Simulation summary

formula	symmetry	case	theory	remark	result	observed
Ba7BiSb2O2	I4/mmm	-	r2SCAN+rVV10	-	ρ × λ (worst axis) 115 ×10⁻¹⁶ Ω m²	-
orthorhombic GeVO$_4$	#65	-	r2SCAN+U	-	pressure shift rate of the highest-frequency vibrational mode 5.2 cm-1/GPa; Grüneisen constant of the highest-frequency vibration 1.63; minimum Grüneisen coefficient of vibrational modes with wavenumbers of at least 50 cm-1 -3.7; K 261 GPa	-
Li4Al3Ge3O12Cl	P-43n	at 300 K	r²SCAN	-	phonon frequency below which 50% of the heat is carried for a grain size of 100 nm 60 1/cm; phonon frequency below which 90% of the heat is carried for a grain size of 100 nm 146 1/cm	-
monoclinic Zr$_5$C$_4$N	#12	neutral Zr monovacancy ($\mathrm{V_{Zr}}$) (site 1 of 3), pure-element reservoirs, 30-atom supercell	r2SCAN+SOC	-	E$_f$ 9.50 eV	-
Cs2TeI6	Fm-3m	interstitial H	r2SCAN+rVV10 with HSE06 band edges	further charges may be stable	trap level E$_t$ − E$_v$ (+1/0) 1.00 eV; trap depth E$_c$ − E$_t$ (+1/0) 0.77 eV	-
tetragonal lanthanum platinum oxide (La$_2$Pt$_2$O$_5$)	#84	-	r²SCAN	-	C$_{16}$ 15.6 GPa	-
HfO$_2$ covered by IrSr	-	-	r2SCAN with HSE06 band edges	a learned potential made the glass; doubtful	Schottky barrier to the valence band 4.56 eV	-
cubic antiperovskite Ca$_3$BiN	-	N monovacancy ($\mathrm{V_{N}}$)	r2SCAN with HSE06 band edges	further charges may be stable	number of unpaired electrons in the +2 charge state 1; number of unpaired electrons in the +1 charge state 0.00	-
rhombohedral Rb$_2$PbSe$_2$O$_8$	#166	-	HSE	-	average volume per atom 16.7 Å³/atom	-
Nb$_2$CS$_2$ contact to single-layer WSSe (S side down)	-	-	r2SCAN+rVV10 with HSE06 band edges	this method failed a lab check: a barrier's change between two contacts, against spectra	Schottky barrier to the conduction band 1.489 eV; Schottky barrier to the valence band 0.441 eV	-
stillwellite-type PbBPO$_5$	-	-	r²SCAN	-	theoretical direct band gap 5.225 eV	-
GdScO3	P63/mmc	-	r²SCAN	-	C$_{11}$ 256 GPa; C$_{12}$ 130 GPa; C$_{13}$ 114 GPa; C$_{33}$ 229 GPa; C$_{44}$ 86.8 GPa	-
monoclinic calcium tin selenide (CaSn$_5$Se$_6$)	#12	-	HSE06 with spin–orbit coupling	-	zero-doping Seebeck coefficient at 300 K in the third most conductive principal direction -159 μV/K; zero-doping Seebeck coefficient at 600 K in the third most conductive principal direction -70 μV/K; zero-doping Seebeck coefficient at 900 K in the third most conductive principal direction -55 μV/K	-
orthorhombic Sr$_3$TeO$_4$I$_2$	#38	-	r²SCAN	-	bulk modulus B$_0$ 37 GPa	-
hexagonal Sr$_7$H$_{12}$Cl$_2$	#174	-	r²SCAN	-	percentage change in lattice constant a for a volume change of 1% 0.34; axial strain ε$_c$ (%) at a volume strain of 1% 0.32	-
hexagonal scandium nickel aluminum silicide (Sc$_3$NiAl$_3$Si$_2$)	#189	(10-10) surface, d$_{slab}$ = 17.0 Å	HISS	doubtful: it includes the strain energy of another functional's geometry	surface energy per unit area 1.42 J/m²	-
trirutile CoTa$_2$O$_6$	-	-	revPBE+D3	D3 may have made this false	cell parameter a 4.783 angstrom; c-axis lattice parameter 9.157 angstrom	a = 4.737, c = 9.176 Å (trirutile, 300 K, powder XRD Rietveld refinement)
La2CoCuAg	P21/m	-	r²SCAN	-	magnitude of e²qQ/h at the Cu site 28.4 MHz; highest nuclear quadrupole resonance frequency of copper 15.4 MHz; V$_{zz}$(Ag) -3.78 ×10²¹ V/m²; electric field gradient asymmetry η at the silver nucleus 0.32	-
orthorhombic ZrNi$_2$ intermetallic	#63	-	r²SCAN	-	average volume per atom 14.2 Å³/atom	ZrNi2 (Fd-3m): volume = 13.78 Å³/atom (diffraction)
triclinic K$_2$Cd(O$_2$)(SeO$_4$)$_2$	#2	-	r²SCAN	-	total magnetic moment per atom 0.13 Bohr magnetons per atom	-
SiO$_2$ covered by Zr$_3$W	-	-	r2SCAN with HSE06 band edges	a learned potential made the glass; doubtful	Schottky barrier to the valence band 5.65 eV	-
monoclinic Co$_5$Pt$_2$ intermetallic	#12	(001) surface, d$_{slab}$ = 11.4 Å	r²SCAN	-	electronic DOS in a window of about ±0.2 eV centered on the Fermi energy 0.780 states/eV per atom; spin polarization near E$_F$ -66.30 %; largest local magnetic moment (spin contribution) 2.182 μ_B	-
tetragonal manganese nickel rhodium nitride (MnNi$_2$RhN)	#123	-	r²SCAN	-	Mn 3d projected DOS at the Fermi level (states/eV per Mn atom) 0.37; Ni 3d projected DOS at the Fermi level (states/eV per Ni atom) 0.76; Rh 4d projected DOS at the Fermi level (states/eV per Rh atom) 0.96; N 2p projected DOS at the Fermi level (states/eV per N atom) 0.26	-
rhombohedral sodium barium vanadium oxide (NaBa$_3$VO$_6$)	#167	-	r²SCAN	-	D$_{calc}$ 5.62 g/cm^3; E$_{hull}$ (compound itself excluded from the hull) 60 meV atom⁻¹; atomisation energy per atom 5.38 eV/atom	-